According to r2SCAN, Ga3Cm(BO3)4 (R32) has a N_V (300 K) of 3.8e+20 cm^-3, an energy offset ΔE to the next same-spin valence band of 0.06 eV and an energy offset to the valence-band maximum of the other spin channel of 0.23 eV.
According to r2SCAN+rVV10, AgScTeSe (P3m1) has a mean atomic volume of 23.7 Å³ per atom.
According to r2SCAN + SOC, holes in fluorite thorium oxide has a thermoelectric power at 600 K and a carrier density of 1e+18 cm⁻³ of 850 μV K⁻¹, a thermoelectric power at 600 K and a carrier density of 1e+19 cm⁻³ of 651 μV K⁻¹, a thermoelectric power at 600 K and a carrier density of 1e+20 cm⁻³ of 454 μV K⁻¹ and a thermoelectric power at 600 K and a carrier density of 1e+21 cm⁻³ of 260 μV K⁻¹.
According to r2SCAN+rVV10, rhombohedral Ta5Se8 (tantalum selenide) (R3m) has a maximum local moment m_max of 0.57 Bohr magnetons and a saturation magnetisation μ_0M_s of 0.00 T.
According to r2SCAN, CsRbK4O2Cl2 (P4/m) has a shear modulus (VRH average) of 11.42 GPa, a Hill Young's modulus E_H of 28.93 GPa, a Poisson's ratio (Voigt–Reuss–Hill average) of 0.266, an aggregate compressional wave velocity V_P of 3.617 km/s, a polycrystalline transverse sound velocity of 2.042 km/s and a Debye temperature (elastic) of 220.2 K.
At the rigid-ion Morse (force field) level, monoclinic TiSi2O6 (C2) shows a mean atomic volume of 14.4 Å³ per atom.
According to r2SCAN with HSE06 band edges, v_Sb in tetragonal Hf2ZrPt4Sb4 (hafnium zirconium platinum antimonide) (I-42m) (on the 4e position, fractional coordinates 0, 0, 0.27) has a spectral width of the emission at T = 300 K (e⁻ capture, initial q = 0) of 0.17 eV.
At the r2SCAN level, cubic V-Pt-In compound V6PtIn (Pm-3) shows a colour parameter L* of 83, a CIELAB a* (+ red, − green) of -1, a CIELAB b* of 2 and a C* of 2.
At the HSE06 level, BiMnVO5 (P-1) shows a magnitude of the largest Mn magnetic moment within atomic spheres of 4.18 Bohr magnetons.
According to HSE06, C13H8Cu2N3O4 (Cc) has a magnitude of the largest Cu magnetic moment within atomic spheres of 0.74 Bohr magnetons.
According to r2SCAN, the N 1s core level of rock-salt tantalum mononitride (reference: TiN, in space group 225) has a binding energy below the Fermi energy of 398.41 eV, a BE shift of 1.24 eV, a core-level shift in the initial-state approximation of 1.31 eV and a final-state relaxation component of ΔBE of -0.07 eV.
At the r2SCAN level, hexagonal Nb4AlSnC2 (niobium aluminum tin carbide) (P-6m2) shows a principal EFG component V_zz at the C site of 0.06 ×10²¹ V/m² and an asymmetry parameter η of the C EFG tensor of 0.00.
At the r2SCAN+U level, Cu2MoO5 (C2/m) shows an I_IR of the most intense line of 1209 km/mol per formula unit, a volume-normalised total infrared band strength of 51.00 km/mol per Å³, a ratio of strongest-line to total infrared intensity (I_max/I_tot) of 22 % and a frequency of the highest optical mode at q = 0 neglecting LO–TO splitting of 948 1/cm.
According to PBEsol, MgCdHgS3 (Cm) has a mean atomic volume of 24.2 Å³ per atom.
According to r2SCAN, BaSnO3 (P21/c) has a shear modulus of 50.8 GPa, a modulus of elasticity of 132 GPa, a Poisson's ratio ν of 0.29, a D_calc of 6.67 g/cm³, a bulk modulus of elasticity of 105 GPa and an elastic anisotropy (universal index) of 0.72. As measured, BaSnO3 (Pm-3m) has a shear modulus of 99.9 GPa (polycrystal, 95% dense, ultrasonic pulse-echo) and a density of 7.24 g/cm³. As measured, BaSnO3 (cubic perovskite, Pm-3m) has a bulk modulus of 178 GPa (powder, high-pressure x-ray diffraction). As measured, BaSnO3 (cubic, Pm-3m) has a Young's modulus of 244 GPa (ceramic) and a Poisson's ratio of 0.22 (ceramic, 298 K, about 95% dense, derived from measured E and G).
At the r2SCAN+rVV10 level, monoclinic C4H12AgNS5 (Cc) shows an elastic tensor component C11 of 20.3 GPa, an elastic tensor component C12 of 7.8 GPa, an elastic tensor component C13 of 10.2 GPa, an elastic tensor component C22 of 18.3 GPa, an elastic tensor component C23 of 10.7 GPa and an elastic tensor component C33 of 16.1 GPa.
According to r2SCAN+rVV10, the (10-13) surface of hexagonal La-Sc-Cu compound LaScCu4 (P6/mmm) has a γ_surf of 1.48 J m⁻².
At the r2SCAN level, monoclinic Y-Ni-Bi compound Y4NiBi (P2_1/m) shows a total DOS at the Fermi energy calculated with SOC of 0.60 per eV per atom.
According to r2SCAN, cubic Rb2CaHgF6 (rubidium calcium mercury fluoride) (Fm-3m) has an average Bader volume of Rb of 26.8 Å3, an average Bader volume of Ca of 11.2 Å3, an average Bader volume of Hg of 17.5 Å3 and an average Bader volume of F of 16.6 Å3.
According to HSE06, CaZrN2 (R-3m) has a calculated min. direct gap of 2.13 eV, a D_calc of 5.02 g/cm³ and a decomposition energy ΔE_d (compound minus competing phases) of -152 meV atom⁻¹.
At the r2SCAN+rVV10 level, C4H8N2O3 (P21) shows a ratio of bulk to shear moduli (K/G) of 2.10, a longitudinal wave speed c_L of 5.24 km/s, a transverse sound velocity of 2.83 km/s, an average sound speed v_avg of 3.16 km/s, a T_D of 474 K and a minimum phonon thermal conductivity of 1.5 W/m·K.
According to r2SCAN+rVV10, monoclinic ScTa2S6 (scandium tantalum sulfide) (C2/m) has a R(450 nm) of 33 %, a R(550 nm) of 37 %, a R(633 nm) of 34 % and a R(650 nm) of 33 %.
At the r2SCAN level, rhombohedral Ba-Mg-Ni-In compound Ba2MgNiIn6 (R-3m) shows an In NQR frequency ν_NQR (highest line) of 33.8 MHz.
According to r2SCAN, monoclinic ZnBeSe2 (zinc beryllium selenide) (Cm) has an elastic tensor component C46 of 9.8 GPa.
According to r2SCAN, hexagonal Cu-Au-Al compound Cu6AuAl (P-6m2) has a Fermi-level density of states of 0.26 per eV per atom.
According to HSE06, O_Si in orthorhombic antiperovskite Ca3SiO (Pnma) (remark: further charges may be stable) has a (+/0) thermodynamic transition level above the valence band edge of 0.38 eV and a (+/0) thermodynamic transition level below the conduction band edge of 0.24 eV.
According to r2SCAN, FeTiB metallic glass (atomic ratio Fe:Ti:B = 61:10:29) (remark: a learned potential made the glass) has a material density of 6.74 g/cm³.
At the MACE-MPA-0 (machine-learned potential) level, Sc2GaAlN4 (I-4) (+1.5% uniaxial strain along [110]) shows a mean atomic volume of 12.9 Å³ per atom.
According to r2SCAN, LiPrW2O8 (P-1) has an elastic tensor component C11 of 145 GPa, an elastic tensor component C12 of 66.1 GPa, an elastic tensor component C13 of 60.6 GPa, an elastic tensor component C22 of 167 GPa, an elastic tensor component C23 of 41.9 GPa and an elastic tensor component C33 of 128 GPa.
According to r2SCAN, VIr (Cmcm) has a ρλ along the worst axis of 71.4 ×10⁻¹⁶ Ω m².
According to r2SCAN, Zn2SnSiBi4 (I-4) has a D_calc of 7.087 g/cm³, a mean nearest-neighbour distance of 2.739 Å, a unit-cell edge length a of 6.392 Å, a c-axis length of 12.77 Å and a mean bond length between the Bi site and its 4 nearest neighbours of 2.770 Å.
According to r2SCAN, PdPt5As (P4/mmm) has a ΔE_f of -0.11 eV atom⁻¹.